{"formula": "NaCl-type potassium hydride (KH)", "experimental value": "linear thermal expansion coefficient = 31.9 10⁻⁶/K (295 to 543 K, in situ synchrotron powder XRD), heat capacity = 38 J/(mol K) (298 K)", "xc": "LDA", "remark": "doubtful", "directionally averaged linear coefficient of thermal expansion (CTE) at room temperature [ppm/°C]": 29.25, "thermodynamic Grüneisen parameter γth at room temperature": 1.043, "constant-pressure heat capacity (Cp) at room temperature [J/(mol K)]": 37.56, "S_298.15 [J/(mol K)]": 48.02}
{"formula": "Rb₂PdF₆", "sg": "Fm3̄m", "xc": "PBEsol, harmonic", "edge ratio ν_high/ν_low of the lowest-frequency vibrational band gap calculated with PBEsol (1 if no gap opens)": 1.78, "PBEsol zero-point energy [meV atom⁻¹]": 43.8, "PBEsol vibrational entropy S_vib at 298 K [J/(mol K)]": 299.7, "constant-volume heat capacity at 298 K (PBEsol, harmonic approximation) [J/(mol K)]": 193.5, "wavenumber of the octahedral tilting phonon calculated with the PBEsol functional (negative when imaginary) [cm⁻¹]": 56}
{"formula": "Na₂AuP", "sg": "Cmcm", "xc": "r2SCAN, quasi-harmonic to first order, at constant pressure", "CP (r²SCAN, T = 300 K) [J/(mol K)]": 98.8}
{"formula": "Ruddlesden-Popper Ba2SnO4", "sg": "I4/mmm", "xc": "GGA-PBEsol", "lowest optical phonon frequency at Γ (imaginary shown as negative) [cm⁻¹]": 86.70, "directionally averaged linear coefficient of thermal expansion (CTE) at room temperature [ppm/°C]": 11.01, "thermodynamic Grüneisen parameter γth at room temperature": 1.655, "constant-pressure heat capacity (Cp) at room temperature [J/(mol K)]": 152.25, "S_298.15 [J/(mol K)]": 195.16}
{"formula": "CaZn₇O₈", "sg": "P3m1", "xc": "r2SCAN, quasi-harmonic to first order, at constant pressure, with the electrons' part, if any", "CP (r²SCAN, T = 300 K) [J/(mol K)]": 323}
{"formula": "K₂BaGe₂Te₂O₁₂", "sg": "P3̄", "xc": "a learned potential, harmonic, at constant volume, on a structure that the potential relaxed and DFT didn't", "MLIP harmonic CV(298 K) [J/(mol K)]": 346}
{"formula": "YCo2Si2", "sg": "I4/mmm", "case": "element: Y", "xc": "r2SCAN+rVV10, harmonic", "band-edge frequency ratio f_upper/f_lower of the first phononic bandgap calculated with r2SCAN (1 if no gap exists)": 1.35, "zero-point energy (ZPE) calculated with r2SCAN [meV atom⁻¹]": 50.0, "phonon entropy at 298 K calculated with r2SCAN [J/(mol K)]": 113.0, "average vibrational frequency of Y (r2SCAN) [cm⁻¹]": 158, "⟨F⟩_Y (r²SCAN) [N/m]": 140, "one-dimensional root-mean-square displacement of yttrium at 0 K from r2SCAN [Å]": 0.0356}
{"formula": "Ba₂TaMoO₆", "sg": "Fm3̄m", "xc": "PET-OMat, harmonic (on a structure that the potential relaxed and DFT didn't)", "upper edge divided by lower edge of the lowest-frequency gap in the phonon spectrum computed with a machine-learning force field (1 without a gap)": 1.26, "MLIP zero-point energy E_ZPE [meV atom⁻¹]": 54.0, "MLIP vibrational entropy S_vib at 298 K [J/(mol K)]": 246, "MLIP harmonic CV(298 K) [J/(mol K)]": 206}